Calculated properties

GGA-PBEsol gives C15 Ni2Y a volume per atom of 14.7 A^3/atom. In the lab, Ni2Y (Fd-3m) shows a volume of 15.43 Å³/atom (diffraction).